Simulation summary

r²SCAN+rVV10 run on tetragonal Cs2RbSn2I7 (I4/mmm, tetragonal) finished: electric field gradient (EFG) Vzz at cesium nuclei = -2.26 ×10²¹ V/m², electric field gradient asymmetry η at the cesium nucleus = 0.00, modulus of the cesium nuclear quadrupole coupling e²Qq/h = 0.187 MHz, highest ν_NQR(Cs) = 0.040 MHz, electric field gradient (EFG) Vzz at rubidium nuclei = 0.48 ×10²¹ V/m², electric field gradient asymmetry η at the rubidium nucleus = 0.00
r²SCAN run on CsTc(O2)2NCl (P212121) finished: atomic volume = 19.7 Å3/atom [measured: volume = 19.44 Å³/atom (diffraction)]
r²SCAN run on rhombohedral PtAuZn6 (R-3m, rhombohedral) finished: CIELAB lightness L* = 85, a* coordinate in CIELAB color space = -1, b* value = 4, metric chroma C*ab = 4
HSE run on C8H8CdN4S2 (C2/c) finished: calculated Eg = 4.37 eV
r²SCAN run on Pd3Pt4Ge (I4/mmm) finished: density of states at the Fermi energy including spin-orbit interaction = 0.98 per eV per atom
HSE run on cubic ZrNbAl4 (F-43m, cubic), +1% biaxial strain in the (001) plane finished: lowest zone-center optical phonon frequency (negative if imaginary) = 131.6 cm-1
r²SCAN run on Ti7Zn3 (C2/m) finished: free-carrier plasma frequency = 1.82 eV, square root of the mean-square Fermi velocity = 1.72 ×10⁵ m/s, electrical resistivity times electron MFP = 27.8 ×10⁻¹⁶ Ω m², minimum plasma frequency = 1.30 eV, maximum Drude plasma frequency = 2.09 eV, best-axis ρλ = 21.4 ×10⁻¹⁶ Ω m²
r²SCAN with HSE06 band edges run on film of ZrCu5 on 6H-SiC (0001) (remark: this method failed its lab check) finished: n-SBH = 1.42 eV, p-SBH = 1.49 eV